r2SCAN+rVV10 gives InBiTe3 in R3m a formation energy from the elements of -0.32 eV per atom.
Measurements on unstrained SiC (3C, F-43m) find a hole mass of 0.45 m_e. PBEsol predicts that β-carborundum (-1% uniaxial strain parallel to [001]) has a hole effective mass (harmonic mean over directions) of 0.489 m0, a strain-induced change in total energy of 1.161 meV atom⁻¹ and a uniaxial stress (tension positive) of -3.104 GPa.
When Al4C3 (R-3m) is measured, the band gap is 2.3 eV (single crystal, optical absorption). HSE06 gives rhombohedral aluminium carbide a calculated bandgap of 2.19 eV.
r2SCAN+rVV10 predicts that NiW4Ta4Se in P4/nmm has a calculated density of 15.99 g cm⁻³, an energy of cohesion of 7.67 eV per atom and an electronic DOS g(EF) of 0.44 per eV per atom.
Experiment gives MgSiO3 (Pbca) an electronic permittivity of 2.76 (along a, 60 K, polarised infrared reflectance). Experiment gives MgSiO3 (clinoenstatite) a refractive index of 1.654 (at 589 nm, single value for biaxial crystal). Experiment gives MgSiO3 (enstatite, Pbca) a size of the birefringence of 0.009 (single crystal, at 589 nm, natural gem mineral). PBEsol gives magnesium metasilicate ilmenite a lowest zone-center optical phonon frequency (negative if imaginary) of 282.5 1/cm, a direction-averaged optical dielectric constant of 3.160, a zero-frequency electronic refractive index (directional average) of 1.778 and a ne − no of -0.035.
PBEsol predicts that NbTiCCl2 in P3m1 has a formation energy from the elements of -1.32 eV per atom.
r2SCAN gives breithauptite (NiSb) in P63/mmc (+3% uniaxial strain along [0001]) a lowest zone-center optical phonon frequency (negative if imaginary) of 132.2 1/cm, a ρph(300 K) in the ab plane of 8.092 μΩ·cm, a ρc (phonon-limited, 300 K) of 9.855 μΩ·cm, an EPC constant λ of 0.274 and an electron mean free path at 300 K of 12.33 nm.
PBEsol predicts that a freestanding sheet of BiI3 (bismuth iodide) has a formation energy from the elements of -0.67 eV per atom.
r2SCAN+rVV10 gives ordered Cs0.5Li0.5Cl in P4/nmm (remark: without LO-TO splitting) a highest-frequency Γ mode without LO–TO splitting of 386 1/cm.
Experiment gives NbBr5 (P-1) a volume of 30.28 Å³/atom (215 K, diffraction). HSE06+D3 gives NbBr5 (niobium(V) bromide) in P-1 a cell volume per atom of 29.8 Å3/atom.
r2SCAN gives TeS7 in Cm an electron density-of-states effective mass of 1.92 m0, a smallest principal value of the conduction-band effective mass tensor of 0.64 m0, an electron effective mass in the heaviest direction of 5.35 m0, an energy of the next band above the CBM at the same k-point, relative to the CBM of 0.97 eV, a density of states effective mass of holes mdh of 8.52 m0 and a lowest hole effective mass in any crystal direction of 2.24 m0.
r2SCAN+D3(BJ) gives B3 beryllium sulphide (at 3 GPa) a hole effective mass (harmonic mean over directions) of 0.457 m0.
r2SCAN gives NbCo2Ni in Ama2 a calculated density of 9.28 g cm⁻³, a signed distance to the hull of all other phases (positive above) of 6 meV atom⁻¹, an energy of cohesion of 5.26 eV per atom and an electronic DOS g(EF) of 0.49 per eV per atom.
r2SCAN predicts that the ε-iron monosilicide (001) surface (6.6 Å thick film) has a WF of 4.37 eV.
r2SCAN predicts that Hg4SO4 in P1 has a formation energy from the elements of -0.79 eV per atom.
PBE predicts that C-doped Nb Σ5(310) GB (2 dopant atoms) has a grain boundary energy of 0.210 J m-2, an energy of segregation of -1.10 eV per solute and a grain-boundary embrittlement energy E_emb of -0.933 eV per solute.
Experimentally, NaCrS2 (R-3m) has a volume of 17.77 Å³/atom (300 K, diffraction). r2SCAN gives NaCrS2 (sodium thiochromite) in R3m a cell volume per atom of 18.1 Å3/atom.
r2SCAN+rVV10 gives K3Au3Sb2 in R-3m a bulk modulus K of 25 GPa.
r2SCAN+U predicts that MnH2F4 in Fdd2 has a calculated bandgap of 4.74 eV.
r2SCAN+rVV10 gives InCl (indium monochloride) in P213 a calculated minimum direct band gap of 2.64 eV.
r2SCAN+rVV10 gives Ba3TiS5 in I4/mcm a net magnetic moment μ of 0.00 μB/atom.
r2SCAN+rVV10 gives NiCo3H2 in P-3m1 a calculated density of 8.51 g cm⁻³, an energy of cohesion of 4.05 eV per atom and an electronic DOS g(EF) of 0.551 per eV per atom.
HSE06 predicts that BiK2Cs in Fm-3m has a calculated bandgap of 0.93 eV.
In the lab, Tl5Se2Br (I4/mcm) shows a formation enthalpy of -384.3 kJ/mol (298 K, EMF). r2SCAN gives Tl5Se2Br in I4/mcm a formation energy from the elements of -0.59 eV per atom.